Simulation summary

GaAl3O6 in Cm by HSE06 → volume per atom 9.7 Å^3/atom
ordered Rb₁.₅Na₀.₅BeF₄ in No. 164 by r2SCAN → volume per atom 15.1 Å^3/atom; vs observed: volume = 15.75 Å³/atom (diffraction)
CsCl-type RuAl, (110)-plane biaxial strain: +1.6% by PBEsol → volume per atom 13.4 Å^3/atom; vs observed: unstrained RuAl (Pm-3m): volume = 13.39 Å³/atom (diffraction)
LiWOsGa in No. 216 by r2SCAN → volume per atom 13.8 Å^3/atom
BeAg₂GeS₄ in No. 82 by PBEsol → volume per atom 19.2 Å^3/atom
Ca₄IrGa₁₂ in No. 229 by r2SCAN → volume per atom 19.1 Å^3/atom
zinc-blende MgSe in No. 216, (001)-plane biaxial strain: +1.6% by SOGGA11 (remark: doubtful: the cells may be in different spin or electronic states, so their differences needn't come from the stated change) → volume per atom 28.3 Å^3/atom
YLu₃Zr₂P₆ in No. 38 by PBEsol (remark: doubtful: it relaxed to a cell whose proportions differ from the given one's by over 8%) → volume per atom 19.5 Å^3/atom
SrRhF6 in R-3 by r2SCAN → volume per atom 12.7 Å^3/atom
BeOsPb in I4mm by r2SCAN → volume per atom 16.1 Å^3/atom
FeIr2Ga3 in P4/mmm by HSE06 → volume per atom 13.0 Å^3/atom
CrTaN₂ in No. 166 by r2SCAN → volume per atom 9.8 Å^3/atom
LiSi2N3 in Cc by r2SCAN → volume per atom 9.5 Å^3/atom
Sc₃In₂Te₆ in No. 12 by r2SCAN+rVV10 → volume per atom 30.8 Å^3/atom
ordered CdS₀.₂₅Te₀.₇₅ in No. 121 by AM05 → volume per atom 32.0 Å^3/atom
Na₂GdTbO₄ in No. 119 by r2SCAN → volume per atom 14.0 Å^3/atom